Calculated properties

BEEF-vdW predicts that BaIrRhCu (No. 160) (remark: doubtful: it includes the strain energy of another functional's geometry) has an E_form of -0.11 eV per atom.
r²SCAN+rVV10 with HSE06 band edges predicts that Pnma PtSi(100) on F-43m CdSe(110) (remark: this method failed a lab check: a barrier's change between two metals on one substrate) has an n-type barrier height of 0.18 eV and a p-type barrier height of 1.21 eV.
r2SCAN gives YTa6O12 (No. 44) a ratio of the second-largest to the largest principal plasma energy of 0.75, a flat-surface absorptance averaged over the solar spectrum of 71 %, a visible light transmission (VLT) at 200 nm film thickness of 5 %, a Q_LSP (−ε′/ε″) at 555 nm of 0.00, a reflectance at 555 nm of 16 % and a ΔR between polarizations at 555 nm of 13 points.
r²SCAN+rVV10 predicts that Ba6NiPd2 (No. 12) has a Pd quadrupolar coupling magnitude of 20.9 MHz and a highest ν_NQR(Pd) of 6.26 MHz.
r²SCAN+rVV10 predicts that Sc7NBr12 (No. 148) has a compression modulus of 32 GPa.
r²SCAN+U gives MnAlGeO5 (No. 58) a modulus of rigidity (G) of 65.1 GPa, an elastic modulus of 167 GPa, a Poisson coefficient of 0.28, a D_calc of 4.00 g/cc, a K of 123 GPa and a universal elastic anisotropy index of 0.40.
r²SCAN+rVV10 gives C13H9N7O8S2Zn (No. 15) a S quadrupolar coupling magnitude of 28.7 MHz and a highest ν_NQR(S) of 15.1 MHz.
r2SCAN gives VCr2Fe (No. 216) an ε2^inter(3 eV) of 18 and an ε2^inter(5 eV) of 11.
r2SCAN predicts that BaGe6N8 (No. 44) (remark: signs depend on the cell's orientation) has a piezoelectric stress coefficient e15 of -0.29 C m⁻², a piezoelectric stress coefficient e24 of 0.29 C m⁻², a piezoelectric stress coefficient e31 of -0.68 C m⁻², a piezoelectric stress coefficient e32 of 0.12 C m⁻² and a piezoelectric stress coefficient e33 of -0.72 C m⁻².
BEEF-vdW predicts that a (010)-oriented Au2Al surface (No. 36) (13.3 Å film) has a work function Φ of 4.89 eV.
MACE-MPA-0 (machine-learned potential) gives Sr2CaIrO6 (P21/c) (remark: not the ground state) a volume of 14.2 A^3/atom.
r2SCAN gives YHf2N3 (No. 164) a total magnetic moment per atom of 0.00 μB per atom.
Experimentally, YAg (Pm-3m) has a formation enthalpy of -0.278 eV/atom. r2SCAN gives B2 YAg an E_form of -0.33 eV per atom.
r²SCAN+rVV10 gives Rh2OS2 (No. 11) a D_calc of 6.27 g/cc, a ΔE vs. competing phases of 147 meV per atom and an E_coh of 4.75 eV per atom.
r2SCAN gives La6CoGa3 (No. 14) an average volume of lanthanum atoms by Bader partitioning of 26.2 Å³, an average volume of cobalt atoms by Bader partitioning of 22.9 Å³ and an average volume of gallium atoms by Bader partitioning of 33.2 Å³.
r2SCAN gives La(SeO3)F (No. 2) a principal component of the electric field gradient at the fluorine site of 2.14 ×10²¹ V/m² and a F-site field-gradient asymmetry parameter of 0.19.